{"compound": "zinc-blende aluminum arsenide", "space_group": "F4̄3m", "method": "PBE", "static dielectric constant ε0": 12, "experimental value": "static permittivity = 10.06 (zincblende)"}
{"compound": "half-Heusler TiPtGe", "space_group": "F-43m", "system": "at 6 GPa", "method": "LDA", "theoretical smallest direct gap [eV]": 1.845}
{"compound": "indium(III) antimonide-I", "system": "at a pressure of 2 GPa", "method": "PBE", "V/N [A^3/atom]": 34, "experimental value": "InSb (F-43m) at ambient pressure: volume = 33.98 Å³/atom (diffraction)"}
{"compound": "AgMnFeO₄", "space_group": "P2/c", "method": "r2SCAN+U", "theoretical smallest valence-to-conduction band separation at the same k-point [eV]": 1.39}
{"compound": "InGa₃B₂P₆", "space_group": "C2", "method": "PBEsol", "remark": "doubtful", "static dielectric constant ε0": 13}
{"compound": "rock-salt potassium fluoride", "method": "PBE", "isotropic Poisson ratio (VRH)": 0.262, "polycrystalline longitudinal sound velocity [km s⁻¹]": 4.639, "polycrystalline shear wave velocity [km s⁻¹]": 2.634, "θD from elastic constants [K]": 322.6, "experimental value": "Poisson's ratio = 0.28, longitudinal speed of sound = 4.618 km/s (rock salt, 295 K, Hill average of single-crystal constants, ultrasonic pulse), transverse speed of sound = 2.609 km/s (rock salt, 298 K, Hill average of single-crystal constants, ultrasonic pulse), Debye temperature = 336 K (calorimetric, low-temperature limit)"}
{"compound": "KPtAs", "space_group": "P2₁3", "method": "r2SCAN+rVV10", "ΔHf [eV/atom]": -0.6}
{"compound": "Na₅Mn₄Fe₂Sb₆", "space_group": "P1", "method": "r2SCAN", "crystal density [g/cm^3]": 4.55, "energy relative to competing phases [meV per atom]": 79, "cohesive energy (E_coh) [eV/atom]": 2.86}
{"compound": "ZrSiS₄", "space_group": "I4̄2m", "method": "HSE06", "theoretical smallest valence-to-conduction band separation at the same k-point [eV]": 2.09}
{"compound": "Ni₄PtGaAs", "space_group": "P4/mmm", "method": "PBEsol with the coupling to phonons", "γ [mJ/(mol K²)]": 2.55}
{"compound": "Co₅O₆", "space_group": "C2/m", "method": "r2SCAN+U+rVV10", "crystal density [g/cm^3]": 6.03, "energy relative to competing phases [meV per atom]": 228, "DOS at the Fermi level [per eV per atom]": 0.20}
{"compound": "Cu(OH)F", "space_group": "Pna21", "method": "PBE0", "Eg (PBE0) [eV]": 4.47}